strained cells' levels (r2SCAN, without spin-orbit coupling) gives omeiite (As₂Os) (Pnnm) (temperature: 300, bands: hse06, carriers: electrons, doping: 19) an electrons' deformation potential of 1.7 eV.

optPBE-vdW gives Al₃Cu₂ (P3̄m1) a volume of 15 Å³/atom.

PBEsol predicts that AsTeZn (Pmn2₁) has a lowest optical phonon at the zone centre (negative if imaginary) of 41.19 cm⁻¹, an electron-phonon coupling constant λ of 0.722 and an electrons' mean free path at 300 K of 4.331 nm.

r2SCAN+rVV10 with HSE06 band edges gives the tetragonal AgInSe₂(110)/tetragonal AgInS₂(110) heterojunction, lattice match 2 (remark: not checked against measurements) a valence offset (film less substrate) of 0.51 eV and a conduction offset (film less substrate) of -0.06 eV.

r2SCAN+rVV10 predicts that Cs₂Mg₃P₄Sn (Cm) has a volume of 28 Å³/atom.

GW (G₀W₀@r2SCAN) predicts that delafossite AgInO₂ (R3̄m) has a computed smallest direct gap of 2.522 eV. In the lab, it shows a smallest direct gap of 3.0 eV (3-layer polytype, powder, diffuse reflectance).

r2SCAN+rVV10 gives Bi₂Rh (C2/m) an elastic constant (C11) of 58.5 GPa, an elastic constant (C12) of 36.4 GPa, an elastic constant (C13) of 27.2 GPa, an elastic constant (C22) of 91.9 GPa, an elastic constant (C23) of 57.6 GPa and an elastic constant (C33) of 82.4 GPa.

r²SCAN gives AgCuIn₂Te₄(100) (I4̄2m) (12.6 Å film) a surface energy of 0.7 J/m2.

r²SCAN predicts that Fe3Rh4Zn (R-3m) has an elastic constant (C11) of 366 GPa, an elastic constant (C12) of 143 GPa, an elastic constant (C13) of 127 GPa, an elastic constant (C33) of 377 GPa, an elastic constant (C44) of 93.3 GPa and an elastic constant (C14) of -20.3 GPa.

HSE06 predicts that AuFe₂Ir (C2/m) (remark: doubtful: this method may have relaxed the cell to another structure than the given one) has a largest spin moment on one atom of 3.516 μB.

r²SCAN gives Y2Si3O3N4 (P-421m) a mean longitudinal polar phonon of 67 meV.

rSCAN predicts that rock-salt NZr (+2.25% shear strain between [001] and [110]) has a density of states within about 0.2 eV of the Fermi level of 0.321 states/eV per atom, a mean Fermi velocity of 10.37 10⁵ m/s, an energy relative to the unstrained cell of 2.174 meV/atom and a shear stress of 2.628 GPa.

r2SCAN with HSE06 band edges gives a substitutional C impurity at the N site (C_{N}) in Ag₃NO₃Se (R3c) a zero phonon line (hole capture at charge -1) of 1.25 eV, a relaxation energy (hole capture at charge -1) of 0.26 eV, a mean phonon energy (hole capture at charge -1) of 48 meV and a lower bound on the Huang Rhys factor (hole capture at charge -1) of 5.5.

HSE06 gives Cd₂Ga₃SiY₆ (I4mm) a volume of 24 Å³/atom.

PBEsol predicts that a substitutional Cd impurity at the In site (Cd_{In}) (site 2 of 3) in Ag₃CuIn₄Te₈ (P4̄) (1 in 8) has a substitution energy of 0.2 eV.

r2SCAN+rVV10 predicts that BiGeTe3 (R-3) has a density of 6.48 g/cm³, an energy above competing phases of -30 meV/atom and a cohesive energy of 2.99 eV/atom.